First-principles data

CaZnAs (C2/m) by PBEsol+D3 => min. optical phonon freq. at Γ (imag. as negative) 108.7 1/cm
AgScTe₂ (P-3m1) by r2SCAN + spin-orbit coupling (remark: The undoped crystal's own electrons and holes change the coefficient by 10 μV/K or more up to 10¹⁸ per cm³ at 300 K, up to 10¹⁹ at 600 K and up to 10²⁰ at 900 K, and the second set's often at heavier doping and lower temperature too. Those values hang on the gap, and on giving electrons and holes the same relaxation time. r2SCAN usually makes a gap too narrow. HSE06 gives these bands a gap of 0.52 eV) => thermopower of the undoped material at 300 K assuming DOS-proportional scattering 272 uV/K, thermopower of the undoped material at 600 K assuming DOS-proportional scattering 158 uV/K, thermopower of the undoped material at 900 K assuming DOS-proportional scattering 117 uV/K
TlSrUCl₆ (P-31c) by r2SCAN+U => V_zz(Cl) -3.34 ×10²¹ V/m², electric field gradient asymmetry η at the chlorine nucleus 0.58, magnitude of the Cl quadrupole coupling constant 6.60 MHz, max. NQR freq. (Cl) 3.48 MHz
scheelite-type strontium molybdate (I4₁/a), element: Sr by r2SCAN+U, harmonic => minimum Γ-point optical phonon frequency using r2SCAN with a Hubbard U correction (imaginary modes negative) 96 1/cm, max. phonon frequency at q = 0 (r2SCAN+U, without NAC) 903 1/cm, minimum phonon frequency over cell-doubling q-points calculated with r2SCAN+U (negative values indicate imaginary modes) 64 1/cm, wavenumber of the largest imaginary mode at the r²SCAN+U level (written as negative, 0 if absent) 0 1/cm, maximum phonon frequency ω_max calculated with r²SCAN+U 918 1/cm, average vibrational frequency from r2SCAN with a Hubbard U correction 360 1/cm [experiment: highest zone-centre phonon 888 cm⁻¹ (spontaneous Raman)]
Ca₂IrIn₃ (P6₃/mmc) by r²SCAN => color coordinate L* 78, CIELAB a* 1, b* coordinate in CIELAB colour space 1, C* value in CIELAB color space 1
interface between IrSc and a-HfO₂ by r²SCAN (remark: a learned potential made the glass) => Φ_m of the separated electrode 3.10 eV, unrelaxed work of adhesion 3.71 J/m2
Rb₂NaOBr (P4/mmm) by r2SCAN+rVV10 => Na–O nearest-neighbor distance 2.20 angstrom, Rb–O nearest-neighbor distance 2.80 angstrom, Rb–Br nearest-neighbor distance 3.56 angstrom
LiAc₂CuO₂Se₂ (P-4m2) by HSE06 => calculated min. direct gap 2.92 eV, calculated E_g (with SOC) 2.80 eV
Mg₂AuZn (Cmcm) by r²SCAN => Au 5d contribution to N(E_F) in states per eV per Au atom 0.036, Zn 3d contribution to N(E_F) in states per eV per Zn atom 0.006
W₃MoTe₆Se₂ (P3m1) by HSE06 + spin-orbit coupling => a-axis Seebeck coefficient α_a (undoped, T = 300 K) -106 uV/K, a-axis Seebeck coefficient α_a (undoped, T = 600 K) -72 uV/K, a-axis Seebeck coefficient α_a (undoped, T = 900 K) -71 uV/K
Pd₃Hg (I4/mmm) by r²SCAN => ω_p 4.59 eV, square root of the mean-square Fermi velocity 4.73 ×10⁵ m/s, figure of merit ρ_0λ 13.1 ×10⁻¹⁶ Ω m², minimum plasma frequency 4.04 eV, maximum Drude plasma frequency 4.84 eV, ρ × λ (best axis) 11.5 ×10⁻¹⁶ Ω m²
Pmmn CuTe(001) on R-3c Al2O3(0001) by r2SCAN+rVV10 => shortest film–substrate distance 2.92 angstrom, dipole-induced potential shift at the interface -0.910 eV
La₂Ni₃CuAs₄ (P-4m2) by r²SCAN => calculated electronic band gap 0.00 eV
amorphous silicon yttrium aluminum oxynitride (Y/(Si+Y+Al) = 0.25, Al/(Si+Y+Al) = 0.09, N/(N+O) = 0.35) by r2SCAN with HSE06's shift (remark: a learned potential made the glass) => calculated optical gap E_opt from Tauc extrapolation 4.98 eV, refractive index (633 nm) 1.830
ordered In₂Se₀.₅S₂.₅ (Pmmn) by HSE06 => calculated min. direct gap 1.26 eV
Mg₄Rh₅In (P4/mmm) by r²SCAN => bare intraband plasma frequency ħω_p 6.03 eV, smallest eigenvalue of the unscreened plasma frequency tensor 5.08 eV, first (lowest) plasmon energy 15.31 eV, plasmonic figure of merit −ε′/ε″ at 633 nm 0.40, solar absorptivity of the opaque material 35 %, fraction of daylight transmitted by a 10-nm-thick film 33 %
Sc4RuZn (P4/mmm), (101) surface, 12.4 Å film by HSE06 => workfunction 2.87 eV
CrHfSbO₆ (Pnc2) by r2SCAN+U => Λ_50 (r2SCAN+U phonon BTE, 300 K) 132.1 nm, 4-phonon to total scattering rate ratio τ_4ph⁻¹/τ_tot⁻¹ for heat-carrying modes (phonon BTE, r2SCAN+U, 300 K) 2.1 %
(101) MnFeF₅ surface (Pmma) by r2SCAN+U => surface formation energy 0.37 J/m2
Pb2NiUS5 (Cmc21) by r²SCAN => mean atomic volume 23.6 Å³/atom
amorphous Ge11Se81Te8 by r2SCAN+rVV10 (remark: a learned potential made the glass) => optical dielectric constant 7.92, static dielectric constant 11.0
Cs₄Pb₃PuBr₁₂ (C2/m) by r2SCAN+U => average Bader volume per Cs atom 44.1 Å³, average Bader volume per Pb atom 25.1 Å³, average Bader volume per Pu atom 24.4 Å³, average Bader volume per Br atom 44.8 Å³
Mg4MnS5 (C2/m) by r2SCAN and HSE06 => frequency of the highest polar LO mode 394 1/cm
Rb2W2O7 (P21/c) by HSE06 => calculated electronic band gap 3.93 eV
hexagonal C(0001) contact on ZnPtF₆(12-32) by r2SCAN+rVV10 with HSE06 band edges (remark: this method failed a lab check: a barrier's change between two metals on one substrate) => n-type SBH 0.612 eV, p-type SBH 3.66 eV
rock-salt zinc(II) oxide (Fm-3m) by PBEsol => highest phonon frequency at q = 0 for the cell used in the calculation 235.9 1/cm
CuGaSeS (Cc), at 600 K by r²SCAN => phonon frequency at 50% of cumulative κ_lat (grain size 100 nm) 47 1/cm, phonon frequency at 90% of cumulative κ_lat (grain size 100 nm) 91 1/cm
CuAlTe₂(103) covered by HoS(100), fit 2 by r2SCAN+rVV10 => shortest film–substrate distance 2.97 angstrom, dipole-induced potential shift at the interface -2.40 eV
chalcopyrite zinc silicon arsenide (I-42d) by r²SCAN => thermal expansion coefficient along the a axis at 300 K 7.7 ppm/K, b-axis CTE at 300 K 7.7 ppm/K, coefficient of thermal expansion (CTE) in the c direction at 300 K 4.1 ppm/K
CaS(100) covered by Cu₆Sn₅(110) by r2SCAN+rVV10 => shortest film–substrate distance 2.27 angstrom, dipole-induced potential shift at the interface 1.15 eV
CaRuBN (P4/nmm) by r²SCAN => ruthenium site moment 0.51 Bohr magnetons
Ba₄Rh₂Ag₅ (P2/m) by r²SCAN => mean atomic volume 27.9 Å³/atom